Simulation summary

According to r²SCAN, a (001)-oriented surface of AlPd5Ge [#123] (top layer half a plane of Ge, then 2 Pd) has a directionally averaged tensile surface stress of 0.1 N/m.
At the HSE level, LiICl [#1] shows a calculated E_g^dir of 2.722 eV.
According to r²SCAN, BaAu3Al2 [Cmcm] has a shear modulus of 29.5 GPa, a tensile modulus of 78.9 GPa, a Poisson's ratio of 0.34, a volumetric mass density of 9.96 g/cm3, a bulk modulus −V(∂P/∂V) of 80.7 GPa and a Ranganathan–Ostoja-Starzewski anisotropy index of 0.44.
At the GGA-PBEsol level, zinc-blende MgSe [F-43m] (+2.4% biaxial strain in the (001) plane, other dimensions held) shows an E(ε) − E(0) of 8.501 meV atom⁻¹ and a half-trace of the in-plane stress tensor (compression negative) of 2.217 GPa.
According to r²SCAN, Zn2Pd3Zr [#164] has an ε_2^inter(3 eV) of 11 and an ε_2^inter(5 eV) of 8.0.
At the r²SCAN level, Fe4BP2 [I4/mcm] shows a volumetric mass density of 6.43 g/cm3, an energy relative to competing phases of 152 meV atom⁻¹, a cohesive energy per atom of 4.73 eV atom⁻¹ and a total density of states (TDOS) at E_F of 0.25 per eV per atom.
At the r2SCAN+rVV10 level, amorphous Se-Sb-Ge (31 at.% Sb and 7 at.% Ge, balance Se) (remark: a learned potential made the glass; this method failed its lab check; its conductivities tend to be low) shows an AF thermal conductivity at 300 K of 0.163 W/m·K and a thermal diffusivity at 300 K of 0.124 mm²/s.
At the r²SCAN level, FeZrAs [#139] shows a ρ × λ (worst axis) of 21.9 ×10⁻¹⁶ Ω m² and a charge-current spin polarization P_j of 10 %.
At the r2SCAN shifted to the HSE06 gap level, Be3P2 (triberyllium diphosphide) [#137] shows a calculated offset of the absorption onset above the band gap of 1.16 eV, a direct optical absorption onset E_onset at 10 μm⁻¹ of 3.05 eV, a coefficient of direct absorption for 589 nm light of 0.13 per μm and an ideal solar cell efficiency η (thickness L = 0.5 μm, direct absorption) of 7.2 %.
At the BLYP level, NaCl-type gadolinium monoarsenide shows a cell volume per atom of 27.0 A^3/atom. Experimentally, it has a volume of 25.08 Å³/atom (diffraction).
At the r²SCAN level, Al4Au3ZrLa2 [#115] shows an unscreened Drude plasma frequency ħω_p of 3.13 eV, a lowest unscreened intraband plasma energy over electric-field directions of 1.71 eV, an energy of the lowest plasmon mode of 13.43 eV, a plasmonic quality factor −ε_1/ε_2 at 633 nm of 0.27, a solar absorptance of an opaque sample of 41 % and a luminous transmittance T_lum for a 10 nm thin film of 29 %.
At the DD-RSH-CAM level, the Cr(Al) defect in Al2CaSr5O8F2 [#42] shows an ε(0/-) − E_v of 5.29 eV, an E_c − ε(0/-) of 2.52 eV, an ε(-/2-) − E_v of 6.71 eV, an E_c − ε(-/2-) of 1.10 eV, an ε(2-/3-) − E_v of 7.59 eV and an E_c − ε(2-/3-) of 0.22 eV.
At the HSE06+D3 level, AlBr2I [#2] shows a cell volume per atom of 40.6 A^3/atom.
According to r²SCAN, Rh6Mg5La [#65] has a La-5d N(E_F) per eV per La atom of 0.22, a La-4f N(E_F) per eV per La atom of 0.031 and a Rh-4d N(E_F) per eV per Rh atom of 0.59.
According to r2SCAN+rVV10, amorphous (Al0.62La0.31Sc0.07)2O3 (remark: a learned potential made the glass) has a Cahill-Pohl minimum thermal conductivity at 300 K of 1.0 W/m·K, a high-T Cahill-Watson-Pohl minimum thermal conductivity of 1.2 W/m·K, a longitudinal sound velocity of 5.88 km/s and a transverse elastic wave velocity of 3.09 km/s.
At the r2SCAN+U level, Sr2FeRhO6 [R-3] shows an rms atomic displacement of strontium per Cartesian direction at 298 K of 0.085 angstrom, an rms atomic displacement of iron per Cartesian direction at 298 K of 0.064 angstrom, an rms atomic displacement of rhodium per Cartesian direction at 298 K of 0.053 angstrom and an rms atomic displacement of oxygen per Cartesian direction at 298 K of 0.096 angstrom.
According to r²SCAN, IrTiSr2O6 [#12] (at 600 K) (remark: metallic, and in good metals electrons carry most of the heat; the lattice part leaves out scattering by electrons, so may be too high) has a lattice thermal conductivity along the a axis within a single 100 nm grain of 2.1 W/m·K, a b-axis lattice thermal conductivity of a single 100 nm grain of 2.3 W/m·K and a κ_L ∥ c (within one 100 nm grain) of 2.2 W/m·K.
At the r²SCAN level, PtBiRaO6 [#149] shows a number of electrons in occupied 6s states per Bi atom of 1.1, a mean energy of the filled bismuth 6s states measured from the valence band edge of -9.07 eV, a number of electrons in occupied 6p states per Bi atom of 1.1, a mean energy of the filled bismuth 6p states measured from the valence band edge of -4.36 eV, a number of electrons in occupied 5d states per Pt atom of 7.3 and a mean energy of the filled platinum 5d states measured from the valence band edge of -4.51 eV.
At the r²SCAN level, UCo3B2 [P6/mmm] shows a ρ × λ (worst axis) of 35.0 ×10⁻¹⁶ Ω m² and a charge-current spin polarization P_j of -36 %.
At the r²SCAN level, PdY2Se [#63] shows an ε_2^inter(0.5 eV) of 63, an ε_2^inter(0.75 eV) of 33, an ε_2^inter(1 eV) of 17, an ε_2^inter(1.25 eV) of 12, an ε_2^inter(1.5 eV) of 11 and an ε_2^inter(2 eV) of 9.4.
At the r²SCAN level, InCu2Pt8 [#12] shows an average QTAIM charge of Pt of -0.25 e, an average QTAIM charge of Cu of 0.44 e and an average QTAIM charge of In of 1.14 e.
According to r2SCAN+rVV10, Mo3KTe3 [#176] has an electric field gradient (EFG) V_zz at potassium nuclei of 0.42 ×10²¹ V/m², a η of the EFG at K of 0.00, an unsigned quadrupole coupling constant (QCC) of K of 0.616 MHz, a highest nuclear quadrupole resonance frequency of potassium of 0.308 MHz, an electric field gradient (EFG) V_zz at molybdenum nuclei of -6.88 ×10²¹ V/m² and a η of the EFG at Mo of 0.46.
At the r2SCAN+rVV10 level, Cs2OSeCl4 [#63] shows an energy offset between the first and second valence bands of 0.00 eV.
According to r²SCAN, a (100)-oriented surface of Y3Si2O8Cl [#62] (top layer YO2, then 2 O, from the bulk band edges) has a surface IP of 6.83 eV.
According to r²SCAN, the Va(Cd) (q = 0) defect in CdCN2 (cadmium carbodiimide) [#166] (Cd-rich) has a formation energy without structural relaxation of 4.63 eV and a ΔM_tot of 0.0 μB.
According to r2SCAN+rVV10, iridium(111)/tantalum pentoxide (111) has a separation between the metal and substrate slabs of 1.93 angstrom.
According to PET-OMat-S (machine-learned potential), Ga2Au2Sr [#129] has a cell volume per atom of 22.2 A^3/atom.
According to r²SCAN, Dy2GeO5 [#15] has a cell volume per atom of 14.0 A^3/atom.
At the r²SCAN level, Y4Ag3Zn [Pmm2] shows an average QTAIM charge of Y of 1.56 e, an average QTAIM charge of Ag of -1.60 e and an average QTAIM charge of Zn of -1.41 e.
According to r²SCAN, the (211) surface of TmNiB4 [Pbam] (ending in TmNiB4 over TmNiB4) has an outward shift δz of outer Tm atoms with respect to mid-slab of 0.01 angstrom and an outward shift δz of outer Ni atoms with respect to mid-slab of -0.20 angstrom.
According to r²SCAN, AlGaCu2Se4 [#121] has an unsigned quadrupole coupling constant (QCC) of Ga of 4.78 MHz, a highest nuclear quadrupole resonance frequency of gallium of 2.39 MHz, an electric field gradient (EFG) V_zz at aluminum nuclei of 0.32 ×10²¹ V/m², a η of the EFG at Al of 0.00, an unsigned quadrupole coupling constant (QCC) of Al of 1.15 MHz and a highest nuclear quadrupole resonance frequency of aluminum of 0.345 MHz.
At the r²SCAN level, Rb2Eu(CO3)2 [R-3m] shows a μ_0M of 0.47 T.